Computed values

formula; symmetry; system; experimental value; method; remark; result
ordered In1.5Ga0.5O3; No. 206; Br interstitial; -; r2SCAN, against HSE06's band edges; -; "donor depth below Ec 1.04 eV; EA − EV 1.71 eV; depth ΔE of the deepest defect level from the closer of Ec and Ev 1.04 eV"
Cd2ZnO3; No. 44; -; -; DFT (r2SCAN); -; "Pugh's ductility index (B/G) 5.46; longitudinal sound velocity 4.81 km s⁻¹; transverse speed of sound 1.85 km s⁻¹; average elastic wave velocity vm 2.10 km s⁻¹; Debye temperature 255 K; minimal lattice thermal conductivity (k_min) 0.79 W/m-K"
C24H16F4I2N2; No. 2; -; volume 11.66 Å³/atom (173 K, diffraction); rVV10; -; mean atomic volume 11.2 Å³ per atom
C14H6Dy2K2O18; No. 2; -; -; r2SCAN+rVV10; -; "density of states effective mass for electrons 9.0 mₑ; Nc at 300 K 6.8e+20 cm^-3; energy separation to the next conduction band 0.37 eV; effective hole mass 8.3 mₑ; mh* (DOS) 7.0 mₑ; NV (300 K) 4.6e+20 cm^-3"
Pt6HfO8; Fm-3m; -; -; Meep, on r2SCAN with the gap of HSE06; -; "polarization extinction ratio (PER) of the wire grid at 248 nm 30.7 dB; 248 nm transmittance as a wire-grid polarizer 46 %"
Cs5CuSb2; No. 166; -; -; GW (G0W0 from PBE); -; calculated electronic band gap 1.56 eV
Bi4Ta3O14; No. 15; -; -; hybrid DFT (HSE06); -; maximum absolute local magnetic moment on O (atomic-sphere integration) 0.13 μ_B
MoRhCu; No. 44; -; -; DFT (r2SCAN); -; "intraband plasma frequency 5.51 eV; Fermi-surface rms average of vF 5.14 ×10⁵ m/s; electrical resistivity times electron MFP 8.86 ×10⁻¹⁶ Ω m²; minimum plasma frequency 4.18 eV; largest principal value of ωp 6.51 eV; ρλ along the most favorable axis 6.48 ×10⁻¹⁶ Ω m²"
SrPb3Se4; No. 139; -; -; r2SCAN+rVV10; -; "mean atoms-in-molecules (AIM) basin volume for Sr 19.3 Å3; mean atoms-in-molecules (AIM) basin volume for Pb 25.9 Å3; mean atoms-in-molecules (AIM) basin volume for Se 34.4 Å3"
CrPTeS3; No. 12; T = 300 K; -; r2SCAN+rVV10; -; "cutoff frequency for 50% of the phonon heat transport 38 cm⁻¹; cutoff frequency for 90% of the phonon heat transport 85 cm⁻¹"
cobalt sulfarsenide; No. 31; Se substitutional on S, growth conditions most conducive to defect formation; -; r2SCAN with HSE06 band edges; -; formation energy (EF = Eg/2) 0.05 eV
ordered In0.75Al0.25Sb(1 0 0) slab; No. 215; terminated by a half-occupied layer of In over 2 Sb; -; r2SCAN+rVV10; -; surface formation energy 0.71 J m⁻²
wolframite-type MgMoO4; P2/c; -; -; DFT (r2SCAN); -; "ρ 4.69 g/cm³; energy relative to the most stable decomposition products 6 meV atom⁻¹; cohesion energy 5.60 eV per atom"
B0.65Ca0.35O1.325 glass; -; -; -; DFT (r2SCAN); a learned potential made the glass; low-frequency dielectric constant 7.511
C12H44Cl2MnN8O10; No. 2; -; -; r2SCAN+U+rVV10; -; "E above hull 130 meV atom⁻¹; ρ 1.47 g/cm³"
CsAgHfSe3; No. 63; -; -; r2SCAN+rVV10; -; bulk elastic modulus 38 GPa
MnFe2Cl8; No. 12; -; -; r2SCAN+U+rVV10; the magnetic order is undecided; magnetic moment per atom 0.00 Bohr magnetons per atom
NiCuAl2; No. 160; -; -; OFR2; -; density of states N(E) averaged over approximately EF ± 0.2 eV 0.351 states/eV per atom
NaNiF4; No. 14; -; -; r2SCAN+U shifted to the HSE06 gap; -; "long-wavelength index of refraction 1.65; electronic part of the relative permittivity (εel) 2.73; 589 nm refractive index 1.72; long-wavelength birefringence 0.079; birefringence Δn at 589 nm 0.095; constringence 10"
Sr3Mn2GaO9; No. 164; -; -; r2SCAN+U; -; magnetic moment on the manganese atom 2.49 μ_B
Y3Mg3PdGe2; No. 189; -; -; DFT (r2SCAN); -; electron-phonon resistivity at 300 K 43.0 uOhm cm
Y2MgAg; No. 123; -; -; DFT (r2SCAN); -; "single-crystal elastic constant C11 99.0 GPa; single-crystal elastic constant C12 21.1 GPa; single-crystal elastic constant C13 44.5 GPa; single-crystal elastic constant C33 81.4 GPa; single-crystal elastic constant C44 43.8 GPa; single-crystal elastic constant C66 24.2 GPa"
BaYGe4N7; No. 186; holes in the valence band; -; HSE06 + spin-orbit coupling; -; "Seebeck coefficient at 300 K and a carrier concentration of 1e+18 cm⁻³ 714 μV/K; Seebeck coefficient at 300 K and a carrier concentration of 1e+19 cm⁻³ 516 μV/K; Seebeck coefficient at 300 K and a carrier concentration of 1e+20 cm⁻³ 318 μV/K; Seebeck coefficient at 300 K and a carrier concentration of 1e+21 cm⁻³ 119 μV/K"
TiNiSi-type MnNiSi; -; -; -; DFT-PBEsol; -; "ħω_p (majority spin) 2.4 eV; majority-spin density of states at the Fermi level 0.11 per eV per atom; majority-spin electron–phonon coupling constant λ 0.14; majority-spin transport electron-phonon coupling constant 0.17; minority-spin plasma energy 1.4 eV; minority-spin density of states at the Fermi level 0.53 per eV per atom"
SnTaS2; P63/mmc; -; -; DFT (r2SCAN); -; "intraband plasma frequency 4.34 eV; Fermi-surface rms average of vF 8.27 ×10⁵ m/s; electrical resistivity times electron MFP 25.3 ×10⁻¹⁶ Ω m²; minimum plasma frequency 2.54 eV; largest principal value of ωp 5.00 eV; ρλ along the most favorable axis 19.3 ×10⁻¹⁶ Ω m²"
KLiBeH4; No. 11; -; -; DFT (r2SCAN); -; "3p-projected electron count per K site in the occupied bands 6.0; potassium 3p band centre (filled states only, valence band top at zero) -12.23 eV; 1s-projected electron count per H site in the occupied bands 1.2; hydrogen 1s band centre (filled states only, valence band top at zero) -1.45 eV"
CuMg3Zn2; No. 38; -; -; DFT (r2SCAN); -; lowest Γ-point phonon frequency excluding acoustic modes (imaginary reported as negative) 69.22 cm⁻¹
NH4CuPO4·H2O; No. 14; -; -; r2SCAN+U+rVV10; -; magnetic moment per atom 0.04 Bohr magnetons per atom
strontium orthogermanate; No. 14; -; -; DFT (r2SCAN); -; "single-crystal elastic constant C44 40.0 GPa; single-crystal elastic constant C55 32.9 GPa; single-crystal elastic constant C66 45.1 GPa; single-crystal elastic constant C15 -4.0 GPa; single-crystal elastic constant C25 -1.7 GPa; single-crystal elastic constant C35 7.0 GPa"
Y3AsTe2; P-3m1; +1.5% biaxial strain in the (0001) plane; -; hybrid DFT (HSE06); without LO-TO splitting; ω_max(Γ) 205 cm⁻¹
Ni3Cd; No. 139; -; -; PET-OMat-S (machine-learned potential); -; formation energy 0.13 eV per atom
corundum (alumina); -; Ge–N defect pair (Ge_Al–N_O); -; hybrid DFT (HSE06); -; "binding energy for EF = Ev + Eg/2 (positive means attraction) 1.37 eV; binding energy for neutral pair from neutral constituents (positive means attraction) 4.38 eV"